At the DFT-LDA level, sphalerite (zinc monosulfide) shows an atomic volume of 19 Å^3/atom. In experiments on it, the volume is 19.84 Å³/atom (diffraction).